First-principles data

C₁₀H₉BrCuNS (#2) by r²SCAN+rVV10 => principal EFG component V_zz at the N site -5.18 ×10²¹ V/m², electric field gradient asymmetry η at the nitrogen nucleus 0.14, N quadrupolar coupling magnitude 2.56 MHz, highest NQR transition frequency for N 2.01 MHz, principal EFG component V_zz at the Cu site 10.5 ×10²¹ V/m², electric field gradient asymmetry η at the copper nucleus 0.92
Cs₂TiBr₂F₄ (#139) by r²SCAN+rVV10 => m_e* in the ab plane 18 mₑ, electron effective mass along c 14 mₑ
CaRhO₆Br (#149) by EV93 (remark: doubtful) => electron band mass 2.02 mₑ
CsMgI3 (P63/mmc), holes by r²SCAN + SOC => Seebeck coefficient at room temperature and a carrier concentration of 1e+18 cm⁻³ 577 μV K⁻¹, Seebeck coefficient at room temperature and a carrier concentration of 1e+19 cm⁻³ 382 μV K⁻¹, Seebeck coefficient at room temperature and a carrier concentration of 1e+20 cm⁻³ 206 μV K⁻¹, Seebeck coefficient at room temperature and a carrier concentration of 1e+21 cm⁻³ 86 μV K⁻¹
CO₂ (#136) by r²SCAN+D3(BJ) (remark: doubtful: two programs disagree under rVV10) => mean atomic volume 14.0 A^3/atom; vs experiment: CO2 (Pa-3): volume = 14.82 Å³/atom (150 K, diffraction)
NaYGe₂Br₈ (#2) by r²SCAN+rVV10 shifted to the HSE06 gap => refractive index at 589 nm in a direction 46° from the a axis 2.12, refractive index (589 nm, 34° from c) 2.23, refractive index n at 42° from [010] (λ = 589 nm) 2.26
CsYSe3O8 (P-1) by r²SCAN => effective mass of electrons at an angle of 19° to the crystallographic b axis 0.83 mₑ, electron mass in a direction 19° away from the perpendicular to the b–c plane 5.8 mₑ, electron m* at 16° relative to the a–b plane normal 11 mₑ
AgAuBr2Cl2 (C2/c) by r²SCAN+rVV10 shifted to the HSE06 gap => computed optical absorption onset relative to E_g 0.34 eV, E_onset (direct absorption, α = 10/μm) 2.19 eV, α_direct at λ = 589 nm 7.3 per μm, maximum theoretical PV efficiency for a 0.5-micrometer-thick absorber (direct absorption only) 19.6 %
amorphous Ge34Si8S34Se24 by r²SCAN with HSE06's shift (remark: a learned potential made the glass) => refractive index at 1550 nm 2.570
CuVO₃ (#63) by PET-OMat-S (machine-learned potential) => lowest zone-centre optic mode frequency (negative when imaginary) -488.9 cm^-1
MgZrIr₄Zn₂ (#123) by r²SCAN => principal EFG component V_zz at the Mg site 0.14 ×10²¹ V/m², electric field gradient asymmetry η at the magnesium nucleus 0.00, Mg quadrupolar coupling magnitude 0.690 MHz, highest NQR transition frequency for Mg 0.207 MHz, principal EFG component V_zz at the Zr site -0.21 ×10²¹ V/m², electric field gradient asymmetry η at the zirconium nucleus 0.00
ZnScCrS₄ (#74), neutral Cr-site vacancy (V_Cr) by r²SCAN => total magnetic moment difference (cell with one vacancy minus perfect cell) 5.19 μ_B
rock-salt ThP by r²SCAN => plasma frequency ω_p 5.7 eV, RMS Fermi speed 0.68 ×10⁶ m/s, total DOS at the Fermi level (both spins) 0.68 per eV per atom, electron-phonon interaction constant λ_el-ph 0.37, λ_tr 0.43, phonon energy at 50% of the integrated transport EPC strength λ_tr 12 meV
AcReH₉ (#194) by r²SCAN => Ac 6d PDOS per atom integrated over occupied states 1.8, centre of gravity of the occupied Ac 6d states with respect to the Fermi energy -5.68 eV, Ac 5f PDOS per atom integrated over occupied states 0.5, centre of gravity of the occupied Ac 5f states with respect to the Fermi energy -5.55 eV, Re 5d PDOS per atom integrated over occupied states 6.0, centre of gravity of the occupied Re 5d states with respect to the Fermi energy -5.88 eV
L12 Pd3Sn (Pm-3m) by PET-OMat-S (machine-learned potential) => polycrystalline shear modulus in the Voigt-Reuss-Hill approximation 56.26 GPa, Young's modulus E in the Hill approximation 149.5 GPa, elastic constant C11 200.2 GPa, elastic constant C12 118.7 GPa, elastic constant C44 69.81 GPa, Poisson's ratio (Hill) 0.329
paraelectric SbSI (#62) by LDA => elastic constant C33 37.5 GPa, elastic constant C44 27.6 GPa, elastic constant C66 13.2 GPa
Mg₇Si₈O₂₂(O₂) (#12) by r²SCAN => Bader volume averaged over Mg sites 4.8 Å^3, Bader volume averaged over Si sites 2.8 Å^3, Bader volume averaged over O sites 16.1 Å^3
TaIrSi (Pnma) by HSE => computed energy gap 0.00 eV
Eu₃Fe₅O₁₂ garnet by B3LYP => computed direct band gap 2.78 eV
SrMgIn₃ (#119) by r²SCAN => Drude plasma energy ħΩ_p 4.32 eV, root-mean-square Fermi velocity 9.38 ×10⁵ m/s, figure of merit ρ_0λ 25.3 ×10⁻¹⁶ Ω m², smallest principal plasma frequency 3.10 eV, ω_p,max 4.82 eV, best-axis ρλ 20.7 ×10⁻¹⁶ Ω m²
Ag2GaAlTe4 (I-4) by a thermal average over PBEsol's bands (fitted to HSE06's, with spin-orbit coupling) => m*_cond (electrons, HSE06 bands) 0.135 mₑ
NaCa2IO6 (P21/c), holes by r²SCAN + SOC (remark: The holes are so heavy that they may hop rather than move in bands, which the calculation assumes) => Seebeck coefficient at 900 K and a carrier concentration of 1e+18 cm⁻³ 871 μV K⁻¹, Seebeck coefficient at 900 K and a carrier concentration of 1e+19 cm⁻³ 672 μV K⁻¹, Seebeck coefficient at 900 K and a carrier concentration of 1e+20 cm⁻³ 474 μV K⁻¹, Seebeck coefficient at 900 K and a carrier concentration of 1e+21 cm⁻³ 274 μV K⁻¹
LiNbO3-type ZnGeO₃ (#161), native O interstitial (Oᵢ) by HSE => (+1/+2) level relative to the valence band maximum 0.11 eV, (+1/+2) level's depth below the conduction band minimum 3.57 eV, (0/+1) level relative to the valence band maximum 0.74 eV, (0/+1) level's depth below the conduction band minimum 2.94 eV, (-2/0) level relative to the valence band maximum 3.28 eV, (-2/0) level's depth below the conduction band minimum 0.40 eV
Ti₀.₅Cr₁.₅AlC (#194), statistically disordered mixed crystal by r²SCAN => ⟨d_NN(Ti–C)⟩ 2.06 Å, ⟨d_NN(Cr–C)⟩ 1.99 Å
rhombohedral K2Sn2O3 (R-3m), (01-12) surface, ending in K2O over Sn2O2, from the bulk band edges by r²SCAN => surface electron affinity χ 0.64 eV
TiNiPd (#12) by r²SCAN => principal EFG component V_zz at the Ti site -1.62 ×10²¹ V/m², electric field gradient asymmetry η at the titanium nucleus 0.20, Ti quadrupolar coupling magnitude 9.65 MHz, highest NQR transition frequency for Ti 2.06 MHz, principal EFG component V_zz at the Ni site -5.77 ×10²¹ V/m², electric field gradient asymmetry η at the nickel nucleus 0.55
Sc4SnGeN (Cmcm) by r²SCAN => B_0 96 GPa
Sc₃Mg₂Pd₃ (#193) by r²SCAN => unscreened Drude ħω_p 2.99 eV, minimum unscreened ħω_p over polarizations 2.85 eV, lowest volume plasmon energy E_p 10.00 eV, plasmonic FOM (−Re ε/Im ε) at 633 nm 0.64, solar absorptance α_s (opaque) 36 %, T_lum (film thickness 10 nm) 35 %
NiPt₄Cu (#123) by r²SCAN => DOS at E_F 0.67 per eV per atom
LaIr (#62) by r²SCAN => DOS at E_F 0.29 per eV per atom
HfAuSi (C2/m) by r²SCAN => principal EFG component V_zz at the Hf site -10.2 ×10²¹ V/m², Hf quadrupolar coupling magnitude 835 MHz, highest NQR transition frequency for Hf 178 MHz, principal EFG component V_zz at the Si site 2.65 ×10²¹ V/m², electric field gradient asymmetry η at the silicon nucleus 0.35
ScCrRh4Al2 (P4/mmm) by r²SCAN + SOC => magnetic anisotropy constant K 0.23 MJ/m³, magnetocrystalline anisotropy (MCA) 0.17 meV per magnetic atom